Computed values

scheelite-type LuVO4 [I41/a] by DFT (PBEsol) → incompressibility 162 GPa; vs experiment: LuVO4 (I41/amd): bulk modulus = 147 GPa (powder, high-pressure X-ray diffraction in methanol-ethanol)
trigonal neodymium oxycyanamide [P3̄m1] by r2SCAN meta-GGA → incompressibility 117 GPa
HfRh4Zn2Ge [P4/mmm] by r2SCAN meta-GGA → incompressibility 207 GPa
ErGa3 [Pm-3m] by r2SCAN meta-GGA → incompressibility 77 GPa
monoclinic AlCoLa [C2/m] by r2SCAN meta-GGA → incompressibility 59 GPa
Li3MgHf8Zr4N16 [I4/mmm] by DFT (PBEsol) → incompressibility 252 GPa
hollandite Cr₄KO₈ by r2SCAN+U → incompressibility 156 GPa
trigonal Ca₂InPd₄Sn [P3̄m1] by r2SCAN meta-GGA → incompressibility 69 GPa